First-principles data

MoLiCs$_{2}$Cl$_{6}$ (space group R$\bar{3}$m) / HSE06 hybrid DFT / magnitude of the largest Mo magnetic moment within atomic spheres: 2.11 Bohr magnetons
TaPt8Ga2 (space group C2/m) / r2SCAN meta-GGA / R at λ = 450 nm: 57 % / R at λ = 550 nm: 55 % / R at λ = 633 nm: 55 % / R at λ = 650 nm: 55 %
ordered Hf$_{0.5}$Zr$_{0.5}$O$_{2}$ (space group Pc), Al$_\text{Zr}$-Si$_\text{Hf}$, atomically ordered alloy / PBE0 (remark: some electrons of Al_Zr–Si_Hf(-2) may be the host's own) / ε(1-/2-) − E$_{v}$: 5.56 eV
2H-TaS$_{2}$ (space group P6$_{3}$/mmc), -3% (0001) biaxial strain / rVV10 / V/N: 18.8 Å³/atom; vs observed: unstrained TaS2 (P63/mmc): volume = 19.18 Å³/atom (diffraction)
Sr2Ir3PtSb4 (space group P-4m2) / r2SCAN meta-GGA / V/N: 22.5 Å³/atom
TiNiSi-type AlPdHo / r2SCAN meta-GGA / V/N: 19.4 Å³/atom
Cu$_{4}$Ce$_{3}$Ge$_{4}$ (space group Immm) / r2SCAN meta-GGA / volumetric mass density: 7.72 g/cm3 / E$_{compound}$ − E$_{competing}$ phases: 24 meV/atom / cohesive energy per atom: 4.52 eV per atom / electronic density of states at the Fermi level N(E$_{F}$): 0.65 per eV per atom
Cu$_{2}$AgPS$_{4}$ (space group Pmn2$_{1}$) / GW (G0W0 from r2SCAN) / QP renormalization factor Z$_{VBM}$: 0.72 / Z(CBM): 0.78